We ran r2SCAN on Zn5Bi (space group P6/mmm) and found that its unscreened Drude plasma frequency ħω_p is 8.21 eV, its minimum unscreened plasma energy over polarizations is 7.45 eV, its lowest bulk plasmon energy is 12.65 eV, its −Re(ε)/Im(ε) at a wavelength of 633 nm is 0.98, its solar absorptivity of the opaque material is 17 % and its light transmittance τ_v of a 10 nm layer is 10 %. When Sc2MnOs3 (space group P63/mmc) is calculated with r2SCAN, the max. atomic moment is 3.05 μB, the saturation magnetisation μ_0M_s is 0.00 T, the absolute value of the spin polarization at E_F is 0.00 % and the ferromagnetic stabilization energy relative to the lowest competing magnetic order is -68 meV per magnetic atom. We ran r2SCAN on Ca6Zn2Sn (space group Immm) and found that its average volume per atom is 30.7 Å3/atom. When CuAu3(100) deposited on BaWO4(001) is calculated with r2SCAN+rVV10, the shortest film–substrate distance is 2.10 angstrom and the interfacial dipole energy is 1.11 eV. When CoFe (space group Cmme, no. 67) is calculated with WC, the magnetic moment per atom is 2.07 μB/atom. Experiment gives Fe0.5Co0.5 (Pm-3m) a saturation moment per atom of 2.42 μB (magnetization). We ran r2SCAN+rVV10 on Ru3Te5 (space group P21/c) and found that its magnetic moment per atom is 0.00 μB/atom. We ran PET-OMat-S (machine-learned potential) on Cu3Au-type Mn3Ge (remark: without LO-TO splitting) and found that its maximum zone-center phonon frequency (no LO-TO splitting) is 306 cm⁻¹. When LuZn2SbSO5 (space group P1, no. 1) is calculated with LDA, the electron effective mass is 0.24 m0. We ran HSE06 on the O 1s core level of Sr4Hf3O10 (space group I4/mmm) and found that its core-level binding energy referenced to the VBM is 526.42 eV. When ZnTiN2 (space group I-42d, no. 122) (evaluated at temperature T = 300 K) is calculated with r2SCAN, the frequency at 50% cumulative lattice thermal conductivity for 100 nm grains is 96 cm⁻¹ and the frequency at 90% cumulative lattice thermal conductivity for 100 nm grains is 216 cm⁻¹. When TiVCP (space group P-3m1, no. 164) is calculated with r2SCAN, the orbital-resolved DOS at E_F for Ti 3d (eV⁻¹ per Ti atom) is 0.45, the orbital-resolved DOS at E_F for V 3d (eV⁻¹ per V atom) is 0.45, the orbital-resolved DOS at E_F for C 2p (eV⁻¹ per C atom) is 0.033 and the orbital-resolved DOS at E_F for P 3p (eV⁻¹ per P atom) is 0.079. We ran HSE06 on Cd substituting for Ag in PtAg2Cu3 (space group Pmmm) (1 in 12) and found that its density of states N(E) averaged over approximately E_F ± 0.4 eV is 0.247 states/eV per atom. When the (10-10) surface plane of Co2Pd (space group P-62m, no. 189) (15.5 Å thin film) is calculated with r2SCAN, the magnetic moment per atom is 1.42 μB/atom. When Hf10Pt3B17 (space group P-3m1, no. 164) is calculated with r2SCAN, the average volume per atom is 11.1 Å3/atom. We ran r2SCAN+rVV10 on BiGeTe3 (space group R-3, no. 148) and found that its elastic shear modulus is 14 GPa and its modulus of elasticity in tension is 35 GPa. When Cs2In2As3 (space group C2/m, no. 12) is calculated with r2SCAN, the average volume per atom is 36.2 Å3/atom. When CsAmPS4 (space group P21/m, no. 11) is calculated with r2SCAN+rVV10, the magnetic moment per atom is 1.00 μB/atom. We ran r2SCAN shifted to the HSE06 gap on GaPO4 (space group Cc) and found that its principal refractive index at 589 nm (axis close to the bc-plane normal) is 1.57, its refractive index along the b axis at 589 nm is 1.58 and its index of refraction at 589 nm for light polarized 8° from the c-axis is 1.59. In experiments on GaPO4 (P3121), the refractive index is 1.599 (single crystal, in the basal plane). When Hf3Ir2In3 (space group P-62m, no. 189) is calculated with r2SCAN, the ε_2^inter(3 eV) is 16 and the ε_2^inter(5 eV) is 13. When Na2SrGeS4 (space group R3c, no. 161) (at the r2SCAN geometry) is calculated with HISS, the computed smallest direct band-gap energy E_g,dir is 4.37 eV. In experiments on it, the band gap is 3.8 eV (powder, optical absorption edge). We ran r2SCAN on LiTi2O4 (space group C2/m) and found that its molecular-field ordering temperature is 218 K and its Curie–Weiss temperature is -164 K. When Sr2WO5 (space group C2/m, no. 12) is calculated with HSE06, the computed E_g is 4.16 eV. Experiment gives Sr2WO5 (Pna21) a band gap of 4.0 eV (powder, UV-vis diffuse reflectance). When AgC2N3 (space group Pnma) (-1% biaxial strain in the (001) plane) is calculated with r2SCAN, the a-axis lattice constant is 15.88 angstrom, the unit-cell parameter b is 3.505 angstrom, the unit-cell edge length c is 6.297 angstrom, the ρ is 3.295 g cm⁻³, the average nearest-neighbor distance is 1.336 angstrom and the minimum first-shell coordination distance d_min of C is 1.166 angstrom. Experimentally, AgC2N3 (Pnma) has a = 16.133, b = 3.612, c = 5.983 Å (diffraction, on the paper's own axes). When Nb4Au (space group C2/m, no. 12) is calculated with PBEsol (remark: without LO-TO splitting), the maximum zone-center phonon frequency (no LO-TO splitting) is 216 cm⁻¹.